| formula | space group | case | functional | remark | result | measured |
|---|---|---|---|---|---|---|
| MgBeTe2 | P-4m2, no. 115 | CB electrons | HSE06 + SOC | - | Seebeck coefficient at 300 K and a carrier concentration of 1e+18 cm⁻³ -512 uV/K; Seebeck coefficient at 300 K and a carrier concentration of 1e+19 cm⁻³ -320 uV/K; Seebeck coefficient at 300 K and a carrier concentration of 1e+20 cm⁻³ -148 uV/K; Seebeck coefficient at 300 K and a carrier concentration of 1e+21 cm⁻³ -40 uV/K | - |
| AgAlSiSe4 | I-4, no. 82 | +1% [001] uniaxial strain | PET-OMAD-S (machine-learned potential) | - | mean atomic volume 23.8 Å3/atom | - |
| Sm2MnRhO6 | P21/c, no. 14 | - | DFT-r2SCAN | - | formation energy from the elements -2.68 eV per atom | - |
| cubic ZnS(110)/BaWO4(001) | - | - | r2SCAN+rVV10 with HSE06 band edges | - | valence band offset (ZnS relative to BaWO4) 2.48 eV; conduction band offset (ZnS relative to BaWO4) -0.33 eV | - |
| Mo2SnN | R3m, no. 160 | - | DFT-PBEsol | - | basal-plane ρλ 9.528 10⁻¹⁶ Ω m² | - |
| Mo2Co3Rh3 | Pm, no. 6 | - | DFT-r2SCAN | - | shear elastic modulus 120 GPa; E 309 GPa; Poisson's ratio 0.29; calculated density 10.8 g/cm³; bulk modulus B 249 GPa; Ranganathan–Ostoja-Starzewski anisotropy index 0.20 | - |
| amorphous 60.2Ta2O5–25Al2O3–14.8ZrO2 (mol%) | - | - | r2SCAN+rVV10 | a learned potential made the glass | minimum thermal conductivity κ_min at 300 K from the Cahill model 0.82 W/m-K; high-temperature amorphous limit of thermal conductivity (Cahill–Pohl) 0.89 W/m-K; longitudinal acoustic velocity 4.32 km s⁻¹; shear-wave velocity V_S 2.42 km s⁻¹ | - |
| Ga2AlBSb4 | P3m1, no. 156 | - | SCAN | doubtful: it includes the strain energy of another functional's geometry | formation energy from the elements 0.11 eV per atom | - |
| sylvanite AgAuTe4 | - | - | DFT-HSE06 | - | formation energy from the elements -0.11 eV per atom | - |
| ZnBeSi2O6 | Ibam, no. 72 | - | r2SCAN + SOC | - | r²SCAN energy gap with spin-orbit interaction 4.66 eV | - |
| Y6Al2CO | Fm-3m, no. 225 | - | DFT-r2SCAN | - | plasma frequency 3.12 eV; Fermi velocity v_F (rms) 4.49 ×10⁵ m/s; product of electrical resistivity ρ and carrier mean free path λ 22.8 ×10⁻¹⁶ Ω m² | - |
| MnPdGe | P-62m, no. 189 | Mn 2p core-level photoemission, reference: ferromagnetic MnP, in space group 62 | DFT-r2SCAN | - | binding energy E_B (E_F = 0) 638.87 eV; BE shift 0.17 eV; initial-state contribution to the core-level shift -0.20 eV; final-state screening contribution to the chemical shift 0.38 eV | - |
| ScSiTe3 | P-31m, no. 162 | point defect As_Te | r2SCAN+rVV10 with HSE06 band edges | - | N_unpaired (q = 0) 1; N_unpaired (q = -1) 0.00 | - |
| BaRh3Ni2 | P6/mmm, no. 191 | - | optB86b-vdW | - | electronic density of states near the Fermi level (within about 0.2 eV) 1.220 states/eV per atom | - |
| 8H-SiC | - | pressurized to 6 GPa | DFT-PBEsol | without LO-TO splitting | maximum zone-center phonon frequency (no LO-TO splitting) 969 cm^-1 | SiC (3-layer polytype, F-43m) at ambient pressure: highest zone-centre phonon = 795 cm⁻¹ (Raman) |
| low-temperature lawsonite CaAl2Si2O7(OH)2·H2O | Pna21, no. 33 | - | r2SCAN shifted to the HSE06 gap | - | RI at 589 nm (along a) 1.67; refractive index n_b at 589 nm 1.65; refractive index at 589 nm for light polarized along c 1.64 | - |
| HgIn2Te4 | P-42m | temperature: 600, bands: hse06, carriers: holes, doping: 19 | AMSET without the carriers' screening of phonons (r2SCAN's bands fitted to HSE06's, with spin-orbit coupling) | - | p-type Seebeck coefficient S (10¹⁹ cm⁻³, 600 K, AMSET) 410 uV/K; p-type PF_max (AMSET, 600 K) 12.9 μW/(cm K²); AMSET best-axis power factor S²σ at optimal hole doping at 600 K 12.9 μW/(cm K²); best-to-worst-axis S²σ ratio at 600 K from AMSET, at the hole concentration that maximises the best-axis S²σ 1.0; ZT_max (p-type, T = 600 K, κ_ph assumed) 0.55 | - |
| PtAu2Zn8 | C2/m, no. 12 | - | DFT-r2SCAN | - | average Bader charge of Pt -1.17 e; average Bader charge of Au -0.89 e; average Bader charge of Zn 0.37 e | - |
| La4IrPdTe2 | P2/m, no. 10 | - | r2SCAN+rVV10 | - | total spin magnetization with SOC 0.29 μB per formula unit | - |
| PrAcS3 | Pnma | - | DFT-HSE06 | 4f levels left out | computed band-gap energy 1.87 eV | - |
| GeTeSe | P1, no. 1 | - | r2SCAN+rVV10 | - | c_v at 298 K 0.255 J g⁻¹ K⁻¹ | - |
| LaNiAl4Ge2 | R-3m, no. 166 | - | DFT-PBEsol | - | electronic density of states near the Fermi level (within about 0.2 eV) 0.234 states/eV per atom; polycrystalline shear modulus in the Voigt-Reuss-Hill approximation 53.98 GPa; modulus of elasticity (Hill average) 134.9 GPa; C11 169.2 GPa; C12 52.60 GPa; C13 50.35 GPa | - |
| Na6Ag7 | R-3m | - | r2SCAN+rVV10 | - | formation energy from the elements -0.01 eV per atom | - |
| SrCrSn(PO4)3 | R-3 | - | r2SCAN+U | - | Pugh's ratio B/G 1.08; longitudinal sound velocity v_L 5.85 km s⁻¹; transverse sound velocity 3.77 km s⁻¹; average acoustic velocity 4.14 km s⁻¹; Debye temperature T_D 526 K; minimum lattice thermal conductivity κ_min 1.4 W/m-K | - |
| Na2Se2 | P63/mmc, no. 194 | holes in the valence band | HSE06 + SOC | - | peak τ-scaled power factor σS²/τ at 300 K 13 ×10¹⁰ W/(m K² s); peak τ-scaled power factor σS²/τ at 600 K 37 ×10¹⁰ W/(m K² s); peak τ-scaled power factor σS²/τ at 900 K 55 ×10¹⁰ W/(m K² s) | - |
| TiSiGe | Fdd2, no. 43 | +2% [100] uniaxial strain | DFT-PBEsol | - | mean atomic volume 14.9 Å3/atom | - |
| Ga3AlN4 | Cm, no. 8 | - | r2SCAN shifted to the HSE06 gap | - | refractive index n_b at 589 nm 2.20; refractive index at 589 nm for light polarized along c 2.21; RI (589 nm, ⊥ bc plane) 2.24 | - |
| Mg2Pd5Ag | Pbam | - | DFT-r2SCAN | - | Pd 4d orbital occupancy per atom 9.5; barycentre of the filled part of the Pd 4d band referenced to the Fermi energy -2.41 eV; Ag 4d orbital occupancy per atom 9.8; barycentre of the filled part of the Ag 4d band referenced to the Fermi energy -4.63 eV | - |
| C2HgN2 | I-42d, no. 122 | - | DSH | - | computed band-gap energy 8.56 eV | - |
| AsS2 | C2, no. 5 | - | r2SCAN+rVV10 | - | bulk modulus B 21 GPa | - |
| Ca2RuPtO6 | C2/m, no. 12 | - | DFT-r2SCAN | - | formation energy from the elements -1.96 eV per atom | - |
| K2Te3 | Pnma, no. 62 | (210) surface plane, KTe termination above Te | r2SCAN+rVV10 | - | specific surface energy 0.28 J m-2 | - |